Calculated properties

crystal, symmetry, system, functional, remark, result, experiment
C15H11N3O4S, "P2_1, No. 4", -, r2SCAN+rVV10, -, energy above hull (E_hull) 344 meV per atom; energy of cohesion 5.11 eV/atom; density 1.64 g/cm3, -
HfZr3O8 (hafnium zirconium oxide), "R-3m, No. 166", -, r2SCAN meta-GGA, -, computed Eg^dir 4.228 eV, -
Lu3Tl5, Cmcm, -, r2SCAN meta-GGA, -, interband ε2 at 0.5 eV 95; interband ε2 at 0.75 eV 62; interband ε2 at 1 eV 51; interband ε2 at 1.25 eV 43; interband ε2 at 1.5 eV 34; interband ε2 at 2 eV 22, -
Ba2MgCaSe4, P2/m, -, r2SCAN+D3(BJ), -, static relative permittivity 15.7, -
Pt3Si (platinum silicide), "Pnma, No. 62", "(100) surface, 8.3 Å thick film", DFT (PBEsol), -, electronic DOS in a window of about ±0.2 eV centered on the Fermi energy 0.512 states/eV per atom, -
Er-Zn-Ga compound ErZnGa, "P6_3mc, No. 186", -, r2SCAN meta-GGA, -, shear modulus 68 GPa; E 161 GPa, -
Mn-Pd-Au compound Mn2Pd2Au5, "Cc, No. 9", -, r2SCAN meta-GGA, -, average Bader volume of Mn 11.1 Å³; average Bader volume of Pd 16.2 Å³; average Bader volume of Au 18.5 Å³, -
Ti-Nb-Mo-Al compound TiNbMoAl, "P4mm, No. 99", -, DFT-LDA, -, V/N 15.6 Å³/atom, -
Bi2Al4O9, Pbam, "Si on Al's site, site 4h at 0.15 0.66 0.5", r2SCAN with HSE06 band edges, further charges may be stable, ZPL energy for hole capture by the 0 charge state 3.48 eV; E_rel (h⁺ capture at q = 0) 1.04 eV; mean phonon energy ħω for hole capture at q = 0 45 meV; lower bound on the Huang–Rhys factor S for hole capture in charge state 0 23.3; classical nonradiative hole-trapping barrier (defect charge 0 before capture) 1.42 eV; peak emission energy Eem for hole capture at charge 0 (if radiative) 2.44 eV, -
(112)-oriented Al2 F4 S1 surface, "P4_2/n, No. 86", -, r2SCAN meta-GGA, -, specific surface energy 0.55 J/m², -
Ca-Co-Ga compound Ca2Co2Ga3, "C2/m, No. 12", -, r2SCAN meta-GGA, -, Ca 3d contribution to N(EF) in states per eV per Ca atom 0.23; Co 3d contribution to N(EF) in states per eV per Co atom 0.78; Ga 4s contribution to N(EF) in states per eV per Ga atom 0.026; Ga 4p contribution to N(EF) in states per eV per Ga atom 0.30, -
Cl1 O3 Pb1 V1, "Pnma, No. 62", -, HSEsol, -, computed Eg^dir 3.39 eV, "band gap = 2.25 eV (powder, diffuse reflectance)"